tetragonal PdBiSb (P4/nmm) | r2SCAN+rVV10 | ω_p: 4.73 eV | rms Fermi velocity ⟨v_F²⟩^(1/2): 8.20 ×10⁵ m/s | ρλ: 19.4 ×10⁻¹⁶ Ω m² | ω_p,min: 4.10 eV | largest intraband plasma frequency: 5.01 eV | ρλ along the most favorable axis: 17.7 ×10⁻¹⁶ Ω m²
non-crystalline germanium-selenium-sulfur (23 at.% Ge, 53 at.% Se and 24 at.% S) | r2SCAN+rVV10 (remark: a learned potential made the glass) | high-frequency dielectric constant ε_∞: 5.68 | static dielectric constant ε_0: 7.21
tetragonal MgGaAlSe4 (I-4), T = 300 K | r2SCAN+rVV10 | κ_L along a: 6.7 W/m·K | κ_L along b: 6.7 W/m·K | lattice thermal conductivity along [001]: 9.3 W/m·K
tetragonal Sc4OsCd3 (P4/mmm) | r2SCAN | unscreened intraband plasma energy: 4.24 eV | minimum unscreened ħω_p over polarizations: 4.18 eV | first (lowest) plasmon energy: 12.54 eV | solar absorptivity of the opaque material: 48 % | visible light transmission (VLT) through a 10 nm film: 28 % | energy width ΔE of the hyperbolic window: 0.00 eV
triclinic KSnO2 (P-1) | r2SCAN | computed band gap E_g: 2.98 eV
tetragonal CePt2GeSi (P4/nmm) | r2SCAN | computed band gap E_g: 0.00 eV
orthorhombic RuRhPt (Imm2) | r2SCAN | absorptive part of the interband relative permittivity at 0.5 eV: 196 | absorptive part of the interband relative permittivity at 0.75 eV: 131 | absorptive part of the interband relative permittivity at 1 eV: 122 | absorptive part of the interband relative permittivity at 1.25 eV: 76 | absorptive part of the interband relative permittivity at 1.5 eV: 56 | absorptive part of the interband relative permittivity at 2 eV: 37
cubic FeCoAlGe (F-43m) | HSE06 | computed band gap E_g: 0.00 eV
thoreaulite (SnTa2O6) | r2SCAN | atomic volume: 13.0 A^3/atom; vs measured: SnTa2O6 (Cc): volume 12.85 Å³/atom (diffraction)
cubic HfTaZn4 (F-43m) | r2SCAN | CIE L*: 76 | a* coordinate in CIELAB color space: 0.00 | b* (CIELAB color): 6 | C*: 6
orthorhombic RbClO2 (Cmcm) | r2SCAN | ⟨q_Bader⟩(Rb): 0.89 e | ⟨q_Bader⟩(Cl): 0.93 e | ⟨q_Bader⟩(O): -0.91 e
TiAl2Ge (I4/mmm) | r2SCAN | E_form: -0.38 eV/atom
monoclinic Sc3Co2Ge4 (C2/m) | r2SCAN | number of electrons in occupied 3d states per Sc atom: 1.9 | occupied Sc 3d band center relative to the Fermi level: -2.14 eV | number of electrons in occupied 3d states per Co atom: 7.9 | occupied Co 3d band center relative to the Fermi level: -2.08 eV | number of electrons in occupied 4s states per Ge atom: 1.4 | occupied Ge 4s band center relative to the Fermi level: -9.20 eV
ZnInGeAs3 (Cm), Sb on Ge's site, in the growth that favours it most | r2SCAN+rVV10 with HSE06 band edges | energy of defect formation with the Fermi level at the gap centre: 0.42 eV
YNiSi3 (Cmmm) | r2SCAN | λ_e-ph: 0.49 | relative contribution of the three lowest phonon branches to λ: 30 % | superconducting critical temperature T_c: 1.3 K | T_c (anisotropic): 2.4 K | McMillan T_c: 1.4 K | Allen–Dynes T_c: 1.4 K; vs measured: electron–phonon coupling constant 0.43 (orthorhombic Cmmm, single crystal, by McMillan's formula, specific heat and Tc), superconducting temperature 1.36 K (by magnetisation, heat capacity and resistivity, on single crystals)
monoclinic K2CoCl2F4 (C2/m) | HSE06 | computed band gap E_g: 2.68 eV
monoclinic V3TeI4Cl3 (Cm) | HSE06 | max abs(m) in V atomic spheres: 1.93 μ_B | max abs(m) in Te atomic spheres: 0.19 μ_B
trigonal Cu3Se4 (P-3m1), (01-13) facet | r2SCAN+rVV10 | surface energy σ: 0.20 J/m2
tetragonal MgCo4Si6 (I-42m) | r2SCAN | E_form: -0.33 eV/atom
orthorhombic vanadium diselenide (VSe2) (Cmce) | r2SCAN+rVV10 shifted to the HSE06 gap | refractive index at 589 nm for light polarized along a: 4.25 | refractive index along the b axis at 589 nm: 4.25 | real part of the refractive index for E ∥ c at 589 nm: 3.57
MnAu9Cu2 (P4/mmm) | PBEsol | magnetic moment: 0.37 Bohr magnetons per atom
trigonal Al3NPAs (P3m1), pressure: 16 GPa | TPSS | atomic volume: 15.5 A^3/atom
Co6Ga5Ge (Cmmm) | r2SCAN | incompressibility: 187 GPa
hexagonal YPd6Si4 (P-6m2) | r2SCAN | worst-axis ρ_0λ: 26.3 ×10⁻¹⁶ Ω m²